cubic AlN in F-43m, no. 216, nitrogen-site silicon (Si(N)); r2SCAN with HSE06 band edges (remark: further charges may be stable); unpaired electrons (charge +3): 0.00; unpaired electrons (charge +2): 3; unpaired electrons (charge +1): 2; unpaired electrons (charge 0): 1; unpaired electrons (charge -1): 0.00
RhCa4O6 in R-3c, no. 167; DFT (r2SCAN); mean phonon frequency: 311 cm-1; Debye temperature of the mean phonon frequency: 596 K; widest phonon gap: 16 cm-1; zero point energy: 57.8 meV/atom; isochoric specific heat at 298 K: 0.623 J/(g K)
Sn3In4O12 in P-1, no. 2; r2SCAN+rVV10; formation energy: -1.9 eV/atom
Cu3Ta4 in P6/mmm, no. 191; DFT (r2SCAN); shear modulus: 95.0 GPa; Young's modulus: 246 GPa; Poisson ratio: 0.30; density: 14.3 g/cm³; hydrostatic bulk modulus: 201 GPa; universal anisotropy index: 0.23
Ga2EuSe4 in Cccm, no. 66; r2SCAN+rVV10; volume: 26 Å³/atom; vs lab value: Ga2EuSe4 (Fddd): volume = 26.18 Å³/atom (diffraction)
Sn3Ir4MgCa2 in P-4m2, no. 115; DFT (r2SCAN); permittivity at 633 nm (ε1): -3.7; permittivity at 633 nm (ε2): 20
YBO2Se in Cmc21; DFT (r2SCAN); hole mass (along c): 0.41 m_e; hole mass (along a): 0.79 m_e
PuIn2TlI6 in R3, no. 146; r2SCAN+U; other spins edge below the valence band top: 0.05 eV; other spins edge above the conduction band bottom: 1.74 eV